cubic SrF2 (Fm-3m): calculated and measured properties

Young's modulus. Calculations give 90.9 GPa with revTPSS, 89.44 GPa with PBEsol, 98.96 GPa with LDA, 81.8 GPa with PBE, 72 GPa with RPBE, 88.2 GPa with AM05, 95.5 GPa with HSEsol, 89.4 GPa with PBE0, 93.3 GPa with r2SCAN+D3, 88.8 GPa with HSE06, 92 GPa with r2SCAN, 100.3 GPa with PBEsol+D3(BJ), 88.1 GPa with rev-vdW-DF2 and 94.3 GPa with MS2. Experiment gives 90 GPa (cubic, 293 K, polycrystal average from single-crystal data), 88 GPa (298 K) and 89.8 GPa (260 K, Hill average of single-crystal elastic constants).

TO phonon. Calculations give 239 cm⁻¹ with SCAN, 221 cm⁻¹ with HSEsol, 240 cm⁻¹ with LAK, 229 cm⁻¹ with r2SCAN+rVV10, 236 cm⁻¹ with LDA, 214 cm⁻¹ with rev-vdW-DF2, 221 cm⁻¹ with r2SCAN, 213 cm⁻¹ with PBEsol, 206 cm⁻¹ with HSE06, 208 cm⁻¹ with PBE0, 220 cm⁻¹ with rVV10, 208 cm⁻¹ with revTPSS, 206 cm⁻¹ with PBE+D3 and 195 cm⁻¹ with PBE. Experiment gives 219 cm⁻¹ (fluorite, F1u mode, infrared).

Melting point. Calculations give 1713 K with PET-MAD, by thermodynamic integration, by a universal potential. Experiment gives 1723 K (fluorite, approximate value), 1473 °C, or 1746 K, 1447 °C, or 1720 K and 1750 K (calorimetry).

Entropy at 300 K. Calculations give 80.19 J/(K mol SrF2) with r2SCAN, 82.05 J/(K mol SrF2) with PBEsol, 77.94 J/(K mol SrF2) with LDA and 82.74 J/(K mol SrF2) with PET-OMAD-S (machine-learned potential). Measurements give 82 J/(mol K) (standard entropy, cubic).

Bulk modulus. Calculations give 74.9 GPa with MS2, 57.7 GPa with BEEF-vdW, 69.6 GPa with HSE06, 84.43 GPa with PBEsol+D3(BJ), 73.54 GPa with PBEsol, 62.1 GPa with revPBE+D3, 64.3 GPa with PET-OMAD, Reuss's bound at 300 K, on a structure that the potential relaxed and DFT didn't, 77 GPa with r2SCAN+rVV10, 73.6 GPa with RPA, on the r2SCAN structure, 85.4 GPa with LDA, 74 GPa with r2SCAN, 75.27 GPa with PET-MAD-S 1.6+D3(BJ) (machine-learned potential), 67.7 GPa with B3LYP and 70 GPa with PBE0. In the lab it is 74 GPa, 71.4 GPa (at 298 K, by ultrasonic pulse superposition, on a single crystal) and 69.1 GPa (isothermal, piston-cylinder compression).

LO phonon. Calculations give 394 cm⁻¹ with r2SCAN+rVV10, 383 cm⁻¹ with PBE0, 397 cm⁻¹ with r2SCAN0, 366 cm⁻¹ with PBE, 375 cm⁻¹ with PBE+D3, 386 cm⁻¹ with r2SCAN, 381 cm⁻¹ with PBEsol, 369 cm⁻¹ with revPBE+D3, 354 cm⁻¹ with revPBE, 392 cm⁻¹ with r2SCANh, 399 cm⁻¹ with LDA, 394 cm⁻¹ with HSEsol, 382 cm⁻¹ with HSE06 and 392 cm⁻¹ with r2SCAN+D3. Experiment gives 381 cm⁻¹ (fluorite, 298 K), 389 cm⁻¹, 366 cm⁻¹ (fluorite) and 383 cm⁻¹ (300 K).